According to DFT (r2SCAN), RhPtCuGa (space group F-43m, No. 216) has a D(EF) of 0.33 per eV per atom.
According to r2SCAN+rVV10, K3BAs2 (space group C2/c, No. 15) has an average K Bader charge of 0.78 e, an average B Bader charge of -0.32 e and an average As Bader charge of -1.01 e.
At the r2SCAN with spin–orbit coupling level, Ca2ZnPN (space group P21/m) shows an undoped Seebeck coefficient at 600 K in the density-of-states scattering model of 951 μV/K and an undoped Seebeck coefficient at 900 K in the density-of-states scattering model of 648 μV/K.
According to r2SCAN with HSE06's shift, amorphous Si64Mg36 oxynitride with 34% N (remark: a learned potential made the glass) has a theoretical Tauc optical gap of 5.351 eV and a n at 633 nm of 1.726.
At the DFT (r2SCAN) level, CrCoAl5 (space group P4/mmm, No. 123) shows an electric field gradient Vzz at Co of 2.58 ×10²¹ V/m², an EFG asymmetry (Co) of 0.00, a magnitude of the Co quadrupole coupling constant of 26.2 MHz and a max. NQR freq. (Co) of 5.61 MHz.
At the DFT (r2SCAN) level, Co3Ru (space group I4/mmm, No. 139) shows a volume of 11.9 Å³ per atom.
At the r2SCAN+rVV10 level, SnNS3 (space group R-3, No. 148) (-2.4% [11-20] uniaxial strain) shows a DOS within ~0.2 eV of EF of 0.219 states/eV per atom, a total energy per atom referenced to zero strain of 0.709 meV/atom and an axial stress under uniaxial loading (tensile positive) of -0.506 GPa.
At the r2SCAN+U level, Mg14NiFeO16 (space group Pmmm, No. 47) shows a hole effective mass along the b axis of 32 m₀.
At the DFT (r2SCAN) level, Hf2TaNbC4 (space group P2/m, No. 10) shows a shear modulus G of 214 GPa, a tensile modulus of 514 GPa, a Poisson ratio of 0.20, a ρ of 12 g/cm^3, a modulus of hydrostatic compression of 287 GPa and a universal elastic anisotropy (AU) of 0.08.
According to hybrid DFT (HSE06), SrMn4Cm3O12 (space group Pm, No. 6) has a theoretical band gap of 0.00 eV.
According to r2SCAN+rVV10, BiInS2 (space group P2_1/m, No. 11) has a lightness (L*) of 67, a CIELAB a* (+ red, − green) of -1, a CIELAB b* of -2 and a C* value in CIELAB color space of 2.
At the DFT (r2SCAN) level, Ir2HfSi (space group Pnma, No. 62) shows an E_form of -0.98 eV atom⁻¹.
At the r2SCAN+rVV10 level, CmHCl2 (space group R3m) (at 300 K) shows a lattice thermal conductivity κL of an individual 100 nm crystallite along the a axis of 8.0 W/(m K), a lattice thermal conductivity along the b axis within a single 100 nm grain of 8.0 W/(m K) and a c-axis lattice thermal conductivity of a single 100 nm grain of 0.62 W/(m K).
According to DFT (r2SCAN), SrCaPd (space group P2_1/c, No. 14) has an elastic stiffness constant C11 of 50.8 GPa, an elastic stiffness constant C12 of 20.0 GPa, an elastic stiffness constant C13 of 25.4 GPa, an elastic stiffness constant C22 of 27.5 GPa, an elastic stiffness constant C23 of 21.7 GPa and an elastic stiffness constant C33 of 58.3 GPa.
At the DFT (r2SCAN) level, the interface between TiIr3 and 3C-SiC(100) shows an interface energy per unit area of 1.94 J/m2.
According to hybrid DFT (HSE06), La2AuAlTe5 (space group Cmc2_1, No. 36) has a theoretical min. direct gap of 0.90 eV, a theoretical band gap with SOC of 0.72 eV and a theoretical smallest same-k valence-to-conduction gap with SOC of 0.72 eV.
According to HSE06 with spin–orbit coupling, hole carriers in TiNb3O6 (space group R-3, No. 148) has a peak thermoelectric power factor per relaxation time at 300 K of 10 ×10¹⁰ W/(m K² s), a peak thermoelectric power factor per relaxation time at 600 K of 17 ×10¹⁰ W/(m K² s) and a peak thermoelectric power factor per relaxation time at 900 K of 18 ×10¹⁰ W/(m K² s).
According to hybrid DFT (HSE06), substitutional K on the Ba site (K(Ba)) in BaY2Te4 (space group Pnma, No. 62) has an acceptor level (0/-1) above Ev of 0.03 eV and an acceptor level (0/-1) below Ec of 1.38 eV.
According to DFT (r2SCAN), Ca8Ga2Ge (space group C2/m, No. 12) (remark: metallic, and in good metals electrons carry most of the heat) has a K/G of 1.55, a speed of longitudinal sound waves of 4.41 km/s, a shear-wave speed cs of 2.60 km/s, an average speed of sound of 2.88 km/s, a TD of 275 K and an amorphous limit of the lattice thermal conductivity of 0.55 W/(m K).
According to r2SCAN+U and HSE06, MgNiAl4O8 (space group R3m, No. 160) has a square of the largest thickness-shear coupling factor k of 1.0 %, a highest transverse thin-film piezoelectric coefficient e31,f of 0.35 C m⁻² and a largest energy harvesting figure of merit e31,f²/ε of 1.7 GPa.
According to DFT (r2SCAN), Nb2Ni3Cu (space group P6_3/mmc, No. 194) has a site-resolved magnetic moment (Nb) of 0.56 Bohr magnetons, a site-resolved magnetic moment (Ni) of 0.42 Bohr magnetons and a site-resolved magnetic moment (Cu) of 0.05 Bohr magnetons.
According to DFT (r2SCAN), W2Ru2Cu3Ni (space group Pmmm, No. 47) has a ρ of 13.08 g/cm^3 and a ⟨dNN⟩ of 2.558 Å.
At the DFT (r2SCAN) level, Ta3Cu2Al4 (space group C2/m, No. 12) shows a volume of 15.2 Å³ per atom.
As measured, LaTaON2 (alloy, Imma) has a band gap of 2.0 eV (optical measurement). As measured, LaTaON2 (monoclinic perovskite, C2/m) has a band gap of 1.95 eV (powder, UV-vis diffuse reflectance). At the GW (G0W0 from r2SCAN) level, LaTaON2 (space group Fmmm) shows a theoretical min. direct gap of 1.63 eV, a quasiparticle weight at the valence band maximum of 0.75, a quasiparticle weight at the conduction band minimum of 0.79, a theoretical band gap with SOC of 1.56 eV and a theoretical smallest same-k valence-to-conduction gap with SOC of 1.59 eV.